Calculated properties

rhombohedral Nb<sub>2</sub>CSb in R3m; rev-vdW-DF2; volume per atom: 16 Å³ per atom
hexagonal Y<sub>6</sub>Ga<sub>2</sub>Al in P-62m; hybrid DFT (HSE06) (remark: doubtful: it includes the strain energy of another functional's geometry); formation energy: -0.4 eV/atom
orthorhombic NaCd<sub>11</sub>In<sub>2</sub> in Ibam; DFT (r2SCAN); minimum optical vibrational frequency: -28 cm-1; maximum zone-center phonon frequency without the nonanalytic correction: 153 cm-1
orthorhombic InGaS<sub>3</sub> in Cmc2<sub>1</sub>; r²SCAN+D3(BJ); CBM effective mass: 0.24 mₑ
tetragonal YScB<sub>12</sub> in P4/mmm; DFT (r2SCAN); Y 4d PDOS at E<sub>F</sub> (states/eV/Y atom): 0.37; Sc 3d PDOS at E<sub>F</sub> (states/eV/Sc atom): 0.96; B 2p PDOS at E<sub>F</sub> (states/eV/B atom): 0.056
rhombohedral MgLaCuAu in R3m, same cell size and shape as MgLaPtAu; DFT (r2SCAN); average nearest-neighbor distance: 2.783 Å; ⟨d<sub>NN</sub>⟩ (Cu site, 10-fold coordination): 2.959 Å
orthorhombic Cu<sub>2</sub>CoO<sub>3</sub> in Pmmn; GW (G₀W₀@r²SCAN); computed direct band gap: 1.94 eV; spectral weight of the quasiparticle peak at the VBM: 0.59; Z<sub>CBM</sub>: 0.62 [experimental value: Cu2CoO3 (Pmmn): band gap 1.34 eV (nanostructure, diffuse reflectance)]
orthorhombic C<sub>13</sub>H<sub>9</sub>MnNO<sub>5</sub> in Imma; r²SCAN+rVV10; largest local spin moment inside an integration sphere: 4.14 Bohr magnetons; avg. spin splitting (VBM − 1 eV to VBM): 0.008 eV; splitting between spin-up and spin-down bands averaged over the bottom 1 eV of empty states: 0.014 eV; min E(other magnetic orders) − min E(altermagnetic orders): 0.0 meV per magnetic atom
cubic Cs<sub>2</sub>CuCmCl<sub>6</sub> in Fm-3m; r²SCAN+rVV10; shortest Cu–Cl bond length: 2.52 Å; Cm–Cl nearest-neighbor distance: 2.69 Å; shortest Cs–Cl bond length: 3.69 Å
rhombohedral Na<sub>3</sub>Tl<sub>2</sub>I<sub>5</sub> in R-3m; r²SCAN+rVV10; effective hole mass parallel to the ab plane: 1.5 mₑ; hole effective mass along [001]: 0.44 mₑ
rhombohedral Y<sub>3</sub>In<sub>3</sub>HfSe<sub>8</sub> in R-3m, free holes; r²SCAN + spin-orbit coupling (remark: The undoped crystal's own electrons and holes change the coefficient by 10 μV/K or more up to 10¹⁸ per cm³ at 600 K and up to 10¹⁹ at 900 K, and the second set's often at heavier doping and lower temperature too. Those values hang on the gap, and on giving electrons and holes the same relaxation time. r2SCAN usually makes a gap too narrow. HSE06 gives these bands a gap of 0.60 eV); peak relaxation-time-normalized power factor at 300 K: 2.5 ×10¹⁰ W/(m K² s); peak relaxation-time-normalized power factor at 600 K: 6.6 ×10¹⁰ W/(m K² s); peak relaxation-time-normalized power factor at 900 K: 12 ×10¹⁰ W/(m K² s)
cubic ordered Mg<sub>0.75</sub>Zn<sub>0.25</sub>Se in P-43m; DFT (r2SCAN); κ<sub>L</sub> along the highest-κ direction at 300 K (r2SCAN, BTE): 16.24 W/m-K; r2SCAN isotope effect P = (κ<sub>pure</sub> − κ<sub>nat</sub>)/κ<sub>nat</sub> on the lattice thermal conductivity at 300 K: 7.2 %
BaCa2Te3 in P-3m1, at 600 K; r²SCAN+rVV10; upper cut-off frequency enclosing 50% of the integrated spectral thermal conductivity κ(ω) for 100 nm grains: 55 cm-1; upper cut-off frequency enclosing 90% of the integrated spectral thermal conductivity κ(ω) for 100 nm grains: 93 cm-1
rhombohedral CaMnF<sub>6</sub> in R-3, -1.5% uniaxial deformation along [0001]; DFT (PBEsol); lowest optical-branch frequency at the BZ center (negative for an imaginary mode): 69.85 cm-1
KMnInI4 in P21/m; r²SCAN+U+rVV10; convex hull distance ΔE<sub>hull</sub>: 40 meV/atom; theoretical density: 4.24 g/cm3; ΔH<sub>f</sub> (incl. SOC): -0.939 eV/atom
Ti4Mo3 in C2/m; DFT (r2SCAN); K<sub>0</sub>: 167 GPa
orthorhombic Sr<sub>2</sub>TbAlSe<sub>5</sub> in Cmc2<sub>1</sub>, Al vacancy (V<sub>Al</sub>), growth conditions giving the lowest defect formation energy; r²SCAN+rVV10 with HSE06 band edges (remark: further charges may be stable); formation energy with the Fermi level at midgap: 1.26 eV
tetragonal MoPd<sub>2</sub>Au in P4/mmm; DFT (r2SCAN); Mo 4d PDOS per atom integrated over occupied states: 5.1; Mo 4d-band center vs. E<sub>F</sub> (occupied states): -2.67 eV; Pd 4d PDOS per atom integrated over occupied states: 9.2; Pd 4d-band center vs. E<sub>F</sub> (occupied states): -3.22 eV; Au 5d PDOS per atom integrated over occupied states: 9.7; Au 5d-band center vs. E<sub>F</sub> (occupied states): -4.31 eV
Cd2STe in Pmc21; SCAN0; computed minimum vertical band gap: 2.462 eV
triclinic ordered In<sub>0.7</sub>Ga<sub>0.3</sub> in P-1; DFT (r2SCAN); mean Bader basin volume V<sub>Bader</sub> of In: 25.8 Å^3; mean Bader basin volume V<sub>Bader</sub> of Ga: 22.0 Å^3
Ti2CrSi2 in P4/mbm; r²SCAN + spin-orbit coupling; spin magnetisation: 0.09 T
Pd on amorphous ZrO2; r²SCAN with HSE06 band edges (remark: a learned potential made the glass; doubtful); p-SBH: 2.945 eV
tetragonal Hf<sub>2</sub>Ni<sub>2</sub>Ir<sub>4</sub>B in I4/mmm; DFT (r2SCAN); interband ε<sub>2</sub> at 3 eV: 23; interband ε<sub>2</sub> at 5 eV: 12
Mn2PdO6 in C2/m, at 600 K; r²SCAN+U+rVV10; v<sub>median</sub> of heat carriers along the axis of largest κ: 3.8 km s⁻¹; median τ of heat-carrying phonons along the κ<sub>max</sub> direction: 8.0 ps
tetragonal La<sub>2</sub>MgRh<sub>4</sub>Ga<sub>3</sub> in P-4m2; DFT (r2SCAN); K<sub>0</sub>: 115 GPa
dimorphite (As4S3) in Pnma; r²SCAN+rVV10; formation energy: -0.1 eV/atom
Nb7Ir in I4/mmm, on the lattice of V7Ir; DFT (r2SCAN); electronic DOS in a window of about ±0.2 eV centered on the Fermi energy: 0.548 states/eV per atom
Rb7RhO6 in Ibam; DFT (r2SCAN); principal component of the electric field gradient at the rhodium site: -2.34 ×10²¹ V/m²; EFG asymmetry (Rh): 0.70
tetragonal Ni<sub>12</sub>Al<sub>4</sub>C in P4/mmm; DFT (r2SCAN); modulus of rigidity (G): 92.3 GPa; Young's modulus E: 240 GPa; Poisson ratio: 0.30; theoretical density: 7.43 g/cm3; incompressibility K: 201 GPa; universal elastic anisotropy index: 0.50
monoclinic TiTa<sub>2</sub>VC<sub>4</sub> in P2/m; DFT (r2SCAN); electronic density of states at the Fermi level N(E<sub>F</sub>): 0.31 per eV per atom
LiBeSb in P63mc; hybrid DFT (HSE06); formation energy: -0.3 eV/atom
triclinic Ti<sub>2</sub>Ta<sub>4</sub>Nb in P-1; DFT (r2SCAN); Ti–Ti nearest-neighbor distance: 2.79 Å; shortest Ti–Nb bond length: 2.80 Å; shortest Ta–Nb bond length: 2.81 Å